Computed values

tetragonal LaPtAs (I41md) | DFT (PBEsol) (remark: without LO-TO splitting) | top optical phonon: 239 cm⁻¹
cubic palladium (Fm-3m), +1.6% (110) biaxial strain, out-of-plane dimension fixed | DFT (PBEsol) | electron-phonon coupling constant λ: 0.353 | electrons' mean free path at 300 K: 6.961 nm
tetragonal LiZnPdF6 (P42nm) | HSE06 hybrid DFT | calculated band gap: 2.31 eV
molysite (ferric chloride), (10-17)-oriented surface, terminated by Cl over Cl and Fe | r2SCAN+U+rVV10 | moment within spheres of topmost atoms (Fe): 3.90 μB
trigonal BaTi(AsO4)2 (P-3) | r2SCAN meta-GGA | energy of formation: -2.27 eV per atom
monoclinic Sr2Bi2O2Se3 (C2/m), point defect Sr_Bi, at the allowed chemical potentials that minimize its formation energy | r2SCAN with HSE06 band edges | formation energy with Fermi level at valence band top (charge 0): 0.94 eV | formation energy with Fermi level at valence band top (charge -1): 0.94 eV
YAlO3 (Imma) | HSE06 hybrid DFT | density: 5.403 g/cm³ | mean distance to the nearest neighbour: 1.954 Å | lattice constant a: 5.195 Å | lattice constant b: 7.414 Å | lattice constant c: 5.231 Å | mean distance from Al to its 6 nearest neighbours: 1.890 Å [lab value: YAlO3 (orthorhombic, Pnma): density = 5.35 g/cm³ (single crystal, undoped)]
orthorhombic BaMg2ZnSe4 (Cmcm) | r2SCAN+rVV10 | elastic constant (C11): 111 GPa | elastic constant (C12): 38.8 GPa | elastic constant (C13): 31.4 GPa | elastic constant (C22): 96.8 GPa | elastic constant (C23): 31.2 GPa | elastic constant (C33): 83.9 GPa
trigonal Ca3S2Te (P-3m1), under biaxial strain of -2.25% in the (0001) plane | r2SCAN meta-GGA | lowest optical phonon at the zone centre (negative if imaginary): 98.73 cm⁻¹ | mean lattice thermal conductivity at 300 K: 7.577 W/(m K) | lattice thermal conductivity across the c axis at 300 K: 8.154 W/(m K) | lattice thermal conductivity along the c axis at 300 K: 6.423 W/(m K) | mean lattice thermal conductivity at 300 K with a single isotope of each element: 7.863 W/(m K)
monoclinic La8RhCu2 (C2/m) | r2SCAN meta-GGA | interband ε2 (3 eV): 11 | interband ε2 (5 eV): 5.2
monoclinic Ag2HgSiTeS3 (Cm), electrons | r2SCAN + SOC (remark: The undoped crystal's own electrons and holes change the coefficient by 10 μV/K or more up to 10¹⁸ per cm³ at 600 K and up to 10¹⁹ at 900 K, and the second set's often at heavier doping and lower temperature too. Those values hang on the gap, and on giving electrons and holes the same relaxation time. r2SCAN usually makes a gap too narrow. HSE06 gives these bands a gap of 1.09 eV) | Seebeck coefficient at 900 K (doping 1e+18 per cm³): -246 μV/K | Seebeck coefficient at 900 K (doping 1e+19 per cm³): -265 μV/K | Seebeck coefficient at 900 K (doping 1e+20 per cm³): -144 μV/K
double perovskite calcium magnesium tungstate, holes | HSE06 + SOC (remark: The holes are so heavy that they may hop rather than move in bands, which the calculation assumes) | Seebeck coefficient at 900 K (doping 1e+18 per cm³): 933 μV/K | Seebeck coefficient at 900 K (doping 1e+19 per cm³): 736 μV/K | Seebeck coefficient at 900 K (doping 1e+20 per cm³): 537 μV/K | Seebeck coefficient at 900 K (doping 1e+21 per cm³): 341 μV/K
α-quartz GeO2 (P3121), N on O's site next to Y on Ge's site | HSE06 hybrid DFT (remark: N_O–Y_Ge(+3) can rearrange into a lower defect; N_O–Y_Ge(+3) may not be converged; N_O–Y_Ge can rearrange into a lower defect; a lower state of N_O–Y_Ge(+3) may be missing; shallow levels aren't counted) | highest stable charge: 3 e
tetragonal Tl2ZnSe4 (I-4) | r2SCAN+rVV10 | energy above hull: 45 meV/atom | cohesive energy: 2.86 eV/atom | density: 6.80 g/cm³ | formation energy with spin-orbit coupling: -0.400 eV/atom
tetragonal PbTiO3(210) on a cubic GeTe(100) substrate | r2SCAN+rVV10 with HSE06 band edges | valence offset (film less substrate): -2.51 eV | conduction offset (film less substrate): 0.06 eV
hexagonal CaRuGe3 (P63/mmc) | r2SCAN meta-GGA | volume: 18.6 Å³ per atom
KCr5Te8 (C2/m) | r2SCAN+rVV10 | mean Bader basin volume (K): 24.4 Å³ | mean Bader basin volume (Cr): 12.2 Å³ | mean Bader basin volume (Te): 36.4 Å³
tetragonal V8Ru (I4/mmm) | r2SCAN meta-GGA | elastic constant (C11): 319 GPa | elastic constant (C12): 148 GPa | elastic constant (C13): 164 GPa | elastic constant (C33): 326 GPa | elastic constant (C44): 36.0 GPa | elastic constant (C66): 21.2 GPa
orthorhombic Ca2Au3In (Imm2) | r2SCAN meta-GGA | unscreened plasma energy of free electrons: 4.83 eV | least unscreened plasma energy over polarisations: 4.29 eV | lowest plasmon: 9.47 eV | plasmonic quality −ε1/ε2 at 633 nm: 0.79 | sunlight absorbed by an opaque piece: 34 % | daylight through a 10 nm film: 49 %
tetragonal Mg2PbSiSb4 (I-4), +1.6% (001) biaxial strain, out-of-plane dimension fixed | DFT (PBEsol) | energy relative to the unstrained cell: 4.479 meV/atom | mean in-plane stress, positive in tension: 1.321 GPa
tetragonal Ta2MoCo (P4/mmm) | r2SCAN meta-GGA | interband ε2 (3 eV): 21 | interband ε2 (5 eV): 15
orthorhombic ScPtSi (Pnma) | r2SCAN meta-GGA | states at the Fermi level per eV per atom of its element (Sc 3d): 0.53 | states at the Fermi level per eV per atom of its element (Pt 5d): 0.17 | states at the Fermi level per eV per atom of its element (Si 3p): 0.27
hcp Co (P63/mmc), -1.6% uniaxial strain along [1-100] | HISS | density of states within about 0.2 eV of the Fermi level: 0.481 states/eV per atom | spin polarisation near the Fermi level: -58.68 % | largest spin moment on one atom: 2.097 μB [lab value: unstrained Co (P63/mmc): ordered moment = 1.71 μB (powder, for Co)]
cubic LiGdNiPb (F-43m), 155Gd Mössbauer spectrum | r2SCAN meta-GGA | isomer shift against a source in SmPd3 (Gd): 0.39 mm/s | quadrupole coupling (Gd): -0.06 mm/s | field gradient Vzz (Gd): -0.141 ×10²¹ V/m² | field gradient's asymmetry (Gd): 0.00